optB88-vdW gives HfRu2Ga [P4/mmm] a ΔHf of -0.61 eV atom⁻¹.

optB88-vdW predicts that K2ReH9 [P-62m] has a ΔHf of -0.30 eV atom⁻¹.

GGA-PBEsol predicts that Ir3Ni2 [R-3m] has a ΔHf of 0.03 eV atom⁻¹.

r²SCAN+rVV10 gives TaVTe4 [P2/m] a ΔHf of -0.44 eV atom⁻¹.

optB88-vdW gives Na2IrO3 [C2/m] a ΔHf of -1.43 eV atom⁻¹.

r²SCAN+rVV10 predicts that Rb2Cd3Sn2S8 [P-1] has a ΔHf of -0.81 eV atom⁻¹.

HSE predicts that CeAg2Ga [Fm-3m] has a ΔHf of -0.50 eV atom⁻¹.

HSE predicts that HfCu [P4/nmm] has a ΔHf of -0.14 eV atom⁻¹.

r²SCAN+rVV10 predicts that PaHSeCl [R3m] has a ΔHf of -1.49 eV atom⁻¹.

r²SCAN+rVV10 gives WNi3 [Pm-3n] a ΔHf of -0.02 eV atom⁻¹.

r²SCAN predicts that calcite-type SrCO3 has a ΔHf of -2.44 eV atom⁻¹. Experiment gives SrCO3 (Pnma) a formation enthalpy of -1220.1 kJ/mol (298 K).

r²SCAN gives Rb8ThMo6O24 [C2/c] a ΔHf of -2.42 eV atom⁻¹.

r²SCAN+rVV10 predicts that SrIn2P2 [P6_3/mmc] has a ΔHf of -0.78 eV atom⁻¹.

MS2 predicts that Ca2Ge [Pnma] has a ΔHf of -0.61 eV atom⁻¹.

WC gives Ca2La2Ag2SeS5 [Cm] (remark: doubtful: it includes the strain energy of another functional's geometry) a ΔHf of -1.65 eV atom⁻¹.

r²SCAN gives Mg2MnNi2Cu [Cmcm] a ΔHf of -0.16 eV atom⁻¹.

r²SCAN gives ScGaSiO5 [Cc] a ΔHf of -2.97 eV atom⁻¹.

HSE predicts that Ti5S4 [I4/m] has a ΔHf of -1.39 eV atom⁻¹.

r²SCAN predicts that V6WAl2 [P-31m] has a ΔHf of -0.13 eV atom⁻¹.

r²SCAN gives YAG (Y3Al5O12) [Ia-3d] a ΔHf of -3.59 eV atom⁻¹. In experiments on it, the formation enthalpy is -7177 kJ/mol (298 K, calorimetry).

r²SCAN gives VFe2Ni9 [P4/mmm] a ΔHf of -0.14 eV atom⁻¹.

r²SCAN gives Ca2Cu4InGa3 [P-4m2] a ΔHf of -0.31 eV atom⁻¹.

r²SCAN+rVV10 predicts that Hf2GaTe [Cmcm] has a ΔHf of -0.75 eV atom⁻¹.

GGA-PBEsol gives BaPbTe2 [R-3m] a ΔHf of -1.04 eV atom⁻¹.